Experimental results

Ce3InFeS7 (P63, 24 atoms per cell, 173 K, diffraction) by measurement -> unit cell volume 546.2 Å³, or 22.76 Å³ per atom
BaEr2CoO5 (Pnma, 36 atoms per cell, diffraction) by measurement -> unit cell volume 490.8 Å³, or 13.63 Å³ per atom
Pr3Co11B4 (P6/mmm, Z = 1, diffraction) by measurement -> unit cell volume 223.4 Å³, or 12.41 Å³ per atom
K2NaCa2TiSi7HO20 (P-1, Z = 2, diffraction) by measurement -> unit cell volume 878.2 Å³, or 12.91 Å³ per atom
Fe7Sb10Br8O18 (P-1, 43 atoms per cell, 293 K, diffraction) by measurement -> unit cell volume 813 Å³, or 18.91 Å³ per atom
MgTiO3 (ilmenite, R-3, hexagonal axes, Z = 6, 298 K) by measurement -> unit cell volume 307.1 Å³, or 10.24 Å³ per atom
V3Pb (Pm-3n, Z = 2, diffraction) by measurement -> unit cell volume 120.3 Å³, or 15.04 Å³ per atom
AlSb (F-43m, 8 atoms per cell, X-ray diffraction) by measurement -> unit cell volume 229.9 Å³, or 28.74 Å³ per atom
NaZn13 (Fm-3c, 112 atoms per cell, X-ray powder diffraction) by measurement -> unit cell volume 1853 Å³, or 16.55 Å³ per atom
VZnC2N3F5 (Imma, 48 atoms per cell, 296 K, diffraction) by measurement -> unit cell volume 637.7 Å³, or 13.29 Å³ per atom
Li13Ga21Cu6 (Im-3, 160 atoms per cell, diffraction) by measurement -> unit cell volume 2498 Å³, or 15.61 Å³ per atom
SmRh3B2 (CeCo3B2 type, P6/mmm, 6 atoms per cell) by measurement -> unit cell volume 79.11 Å³, or 13.18 Å³ per atom